DFT results

Compound & Space group & Case & measured & Method & Remark & Result \\
\hline
CsO3Br & R3m & - & formation enthalpy = -376 kJ/mol (298.15 K, National Bureau of Standards evaluation of thermochemical measurements) & PBE & doubtful: it includes the strain energy of another functional's geometry & formation energy per atom -0.57 eV atom⁻¹ \\
ordered Sc0.5Ga0.5N & No. 156 & - & - & PBEsol & - & theoretical density 4.633 g/cm³; average nearest-neighbor distance ⟨dNN⟩ 1.984 Å; lattice parameter a 3.359 Å; lattice constant c 5.235 Å; average nearest-neighbor distance at the 4-coordinate Ga site 1.996 Å \\
C2Ta3W & No. 156 & - & - & PBEsol & - & bulk modulus B0 286 GPa \\
ordered Hf0.25Zr0.75O2 & No. 115 & - & - & r2SCAN+D3(BJ) & doubtful & directional harmonic mean hole mass ⟨1/mh*⟩⁻¹ 1.690 m_e \\
B2NiW & No. 11 & (101) slab, spin-paired calculation & - & r2SCAN & - & γ_surf 2.59 J/m² \\
NaCl-type cadmium sulphide & - & - & - & PET-OMAD-S (machine-learned potential) & - & ΔE relative to the WZ phase 88.53 meV atom⁻¹ \\
BaSi2 & I41/amd & no spin & BaSi2 (orthorhombic BaSi2 type, Pnma): density = 3.68 g/cm³ & r2SCAN & - & theoretical density 4.15 g/cm³; E_coh 4.18 eV atom⁻¹; DOS(EF) 0.32 per eV per atom \\
TaTiW2 & No. 99 & - & - & PBEsol & - & formation energy per atom -0.02 eV atom⁻¹ \\
InLuPt2Y & No. 136 & - & - & r2SCAN & - & net magnetization 0.00 Bohr magnetons per atom \\
AuFHgS & No. 15 & - & - & r2SCAN+D4 & - & theoretical minimum direct band gap 1.08 eV \\
Ga2TeSe & R3m & sheet, 1 layer & GaTe0.5Se0.5 (alloy, monoclinic, C2/m): band gap = 1.8 eV (nanostructure, photoluminescence) & LDA & - & theoretical energy gap 1.23 eV \\
anti-NiAs-type rhodium monoboride & - & - & - & r2SCAN+rVV10 & - & formation energy per atom -0.43 eV atom⁻¹ \\